beta-WB by PET-MAD-S 1.6 (machine-learned potential) => lowest optical phonon at the zone centre (negative if imaginary) 146.1 cm⁻¹
AuAsO4 (I-4) by DFT-PBEsol => lowest optical phonon at the zone centre (negative if imaginary) 168.0 cm⁻¹
Zn2Pb3S2Te3 (Cm) by PET-OMAD-S (machine-learned potential) => lowest optical phonon at the zone centre (negative if imaginary) 21.41 cm⁻¹
SnGeSi6 (Pm), +1.5% shear strain between [100] and [001] by GFN1-xTB (tight binding) => lowest optical phonon at the zone centre (negative if imaginary) 39.80 cm⁻¹
Hf2SnSiO8 (C2/m) by DFT-r2SCAN => lowest optical phonon at the zone centre (negative if imaginary) 67.60 cm⁻¹
Ba4PI4Br (C2/m), +1.6% biaxial strain in the (100) plane by DFT-PBEsol => lowest optical phonon at the zone centre (negative if imaginary) 16.04 cm⁻¹, mean electronic relative permittivity 4.197, long-wavelength refractive index (mean over directions) 2.049
ScAlN2 (R3m), at 6 GPa by DFT-PBEsol => lowest optical phonon at the zone centre (negative if imaginary) 154.8 cm⁻¹, mean lattice thermal conductivity at 300 K 81.39 W/(m K), lattice thermal conductivity across the c axis at 300 K 97.30 W/(m K), lattice thermal conductivity along the c axis at 300 K 49.57 W/(m K), mean lattice thermal conductivity at 300 K with a single isotope of each element 81.45 W/(m K)
AgCo3Ca2 (R-3m) by DFT-HSE06 => lowest optical phonon at the zone centre (negative if imaginary) 100.7 cm⁻¹
RuMo2Nb3 (Cmmm) by PET-OMAD-S (machine-learned potential) => lowest optical phonon at the zone centre (negative if imaginary) 128.6 cm⁻¹
AlIn3P2As2 (P3m1), -4.5% uniaxial strain along [1-100] by DFT-r2SCAN => lowest optical phonon at the zone centre (negative if imaginary) 36.93 cm⁻¹
Bi2VO5 (Cmc21) by PET-OMat-S (machine-learned potential) => lowest optical phonon at the zone centre (negative if imaginary) 57.89 cm⁻¹
GaAlCu2Se4 (I-4) by PET-OMat-S (machine-learned potential) => lowest optical phonon at the zone centre (negative if imaginary) 58.38 cm⁻¹
SnAuNi2 (Cmcm) by DFT-PBEsol => lowest optical phonon at the zone centre (negative if imaginary) 54.01 cm⁻¹, electron-phonon coupling constant λ 0.304, electrons' mean free path at 300 K 7.751 nm
Zn3AuPd2 (P4/mmm), +1.5% biaxial strain in the (001) plane by DFT-PBEsol => lowest optical phonon at the zone centre (negative if imaginary) 63.54 cm⁻¹
AlYO3 (R-3) by DFT-PBEsol => lowest optical phonon at the zone centre (negative if imaginary) 177.4 cm⁻¹, mean electronic relative permittivity 4.012, long-wavelength refractive index (mean over directions) 2.003, birefringence (extraordinary less ordinary index) -0.041; vs experiment: AlYO3 (Pnma): refractive index = 1.938 (at 589 nm), size of the birefringence = 0.017 (single crystal, at 589 nm); AlYO3 (orthorhombic distorted perovskite (Pbnm), Pnma): electronic permittivity = 3.7 (single crystal, along c, 300 K, spectroscopic ellipsometry)
CdInLa2 (P4/mmm) by PET-OMat-S (machine-learned potential) => lowest optical phonon at the zone centre (negative if imaginary) 72.16 cm⁻¹
MoNiAl2 (Fm-3m), +3% biaxial strain in the (001) plane by HSE03 => lowest optical phonon at the zone centre (negative if imaginary) 168.5 cm⁻¹
Al2Zn2Se5 (P-3m1) by rVV10 => lowest optical phonon at the zone centre (negative if imaginary) -84.75 cm⁻¹
alpha-N (Pa-3) by DFT (LDA) (remark: doubtful: the result may have an error that comes from the set-up or the analysis) => lowest optical phonon at the zone centre (negative if imaginary) -42.10 cm⁻¹
In4AuNi (P4/mmm) by DFT-r2SCAN => lowest optical phonon at the zone centre (negative if imaginary) 74.67 cm⁻¹
W2GaAlY2O12 (P-3) by DFT-r2SCAN => lowest optical phonon at the zone centre (negative if imaginary) 122.8 cm⁻¹, mean electronic relative permittivity 4.424, long-wavelength refractive index (mean over directions) 2.103, birefringence (extraordinary less ordinary index) -0.062
ScCuSi2O6 (R32) by DFT-HSE06 => lowest optical phonon at the zone centre (negative if imaginary) -151.1 cm⁻¹
CuCaSr4 (P4/mmm) by PET-OMAD-S (machine-learned potential) => lowest optical phonon at the zone centre (negative if imaginary) 36.78 cm⁻¹
Tl2VF4 (I4/mmm), +2.4% biaxial strain in the (001) plane by PET-OMat-S (machine-learned potential) => lowest optical phonon at the zone centre (negative if imaginary) 28.38 cm⁻¹
CuGdOSe (P4/nmm), +2.25% uniaxial strain along [100], other dimensions held by DFT-PBEsol => lowest optical phonon at the zone centre (negative if imaginary) 51.99 cm⁻¹
NbLuO4 (Cmc2_1) by DFT-HSE06 => lowest optical phonon at the zone centre (negative if imaginary) 73.72 cm⁻¹
GaYCaSi (Amm2) by DFT-PBEsol => lowest optical phonon at the zone centre (negative if imaginary) 119.3 cm⁻¹, electron-phonon coupling constant λ 0.441, electrons' mean free path at 300 K 3.768 nm
tetragonal PbO by DFT (LDA) => lowest optical phonon at the zone centre (negative if imaginary) 91.02 cm⁻¹
BiSO (I4/mmm) by DFT-PBEsol => lowest optical phonon at the zone centre (negative if imaginary) 59.65 cm⁻¹
Lu2O2Te (P-3m1), -0.5% biaxial strain in the (10-10) plane by DFT-r2SCAN => lowest optical phonon at the zone centre (negative if imaginary) 99.73 cm⁻¹
Ba2ZrTiS6 (Fm-3m) by MACE-MPA-0 (machine-learned potential) => lowest optical phonon at the zone centre (negative if imaginary) -88.39 cm⁻¹
SiBr4 (I-42m) by HSE06+D3 => lowest optical phonon at the zone centre (negative if imaginary) 28.86 cm⁻¹